We ran r2SCAN+rVV10 on Cm3O2Cl5 in P21/m and found that its density is 7.77 g/cm³, its energy above competing phases is 55 meV/atom and its cohesive energy is 5.47 eV/atom.

When RbNa3Br4 in Pm-3m is calculated with DFT-LDA, the volume is 28.6 Å³ per atom.

We ran r2SCAN meta-GGA on Rb2Pb(CO3)2 in R-3m and found that its bulk modulus is 44 GPa.

We ran WC on KLi2Sb in Fm-3m and found that its hole mass (harmonic mean over directions) is 0.232 m_e.

We ran GGA-PBE on tetragonal BaO2 in I4/mmm ((001) biaxial strain, ε = +2.4%) and found that its volume is 17.8 Å³ per atom. Measurements on unstrained BaO2 (I4/mmm) find a volume of 16.52 Å³/atom (diffraction).

We ran GGA-PBEsol on FeSeS in P2/m ((1,1) superlattice) and found that its electron effective mass is 1.84 electron masses.

When BaFeO3 in C2/c is calculated with r2SCAN+U, the formation energy is -2.13 eV per atom.

When rocksalt TlI is calculated with r2SCAN+rVV10, the density is 6.55 g/cm³, the energy above competing phases is 20 meV/atom and the cohesive energy is 2.61 eV/atom. Measurements on TlI (Cmcm) find a density of 7.1 g/cm³ (298 K) and a cohesive energy of 425 kJ/mol (heats of formation).

We ran r2SCAN+U on AgUVO6 in P21/c and found that its volume is 14.6 Å³ per atom. As measured, AgUVO6 (P21/c) has a volume of 14.01 Å³/atom (diffraction).

We ran GGA-PBEsol on CaZrB4 in P6/mmm and found that its density is 4.40 g/cm³ and its states at Fermi level is 0.30 per eV per atom.

We ran MACE-MPA-0 (machine-learned potential) on Sr2TiIrS6 in I4/m and found that its volume is 21.0 Å³ per atom.

We ran GGA-PBEsol on YP6 in Pm-3m and found that its volume is 24.7 Å³ per atom.

We ran r2SCAN meta-GGA on Y3Fe2AlSi2 in Cmcm and found that its volume is 19.8 Å³ per atom.

We ran r2SCAN+rVV10 on B19 VPt(1 0 0) and found that its surface energy is 2.63 J/m².

We ran GGA-PBEsol on Ir (+3% (001) biaxial strain, out-of-plane dimension fixed) and found that its resistivity times mean free path, ρλ (in the basal plane) is 3.719 10⁻¹⁶ Ω m², its resistivity times mean free path, ρλ (along c) is 3.981 10⁻¹⁶ Ω m², its energy relative to the unstrained cell is 64.37 meV/atom and its mean in-plane stress, positive in tension is 22.62 GPa.

We ran r2SCAN meta-GGA on Li3BiCuO5 in P-1 and found that its density is 6.17 g/cm³, its energy above competing phases is 50 meV/atom and its cohesive energy is 3.96 eV/atom.

We ran r2SCAN+U on Li5Ni2CrO4F4 in C2/m and found that its volume is 8.6 Å³ per atom.

When B2 RuAl in Pm-3m is calculated with r2SCAN meta-GGA (remark: without LO-TO splitting), the highest zone-center phonon is 324 cm⁻¹.

We ran MACE-MPA-0+D3(BJ) (machine-learned potential) on a 2D sheet of CaMg2I6 in C2/m (N = 2 layers) and found that its cleavage energy is 0.21 J/m².

When GaAs doped with Hg to 1×10¹³ cm⁻³ at a strain of +0.3% is calculated with VASP (r2SCAN) (remark: the next with an even envelope), the splitting to the next level is 12.5 meV.

When BaCdH4 in I41/a is calculated with r2SCAN meta-GGA, the density is 4.38 g/cm³, the energy above competing phases is 21 meV/atom and the cohesive energy is 2.38 eV/atom.

When HfSiO4 in Cmmm is calculated with GW (G₀W₀@PBE), the calculated smallest direct gap is 3.914 eV.

When AgCdI3 in R-3 is calculated with HSE06 hybrid DFT, the magnetic moment is 0.00 μB per atom.

When EuBi2O4Cl in P4/mmm is calculated with r2SCAN meta-GGA, the magnetic moment is 0.00 μB per atom.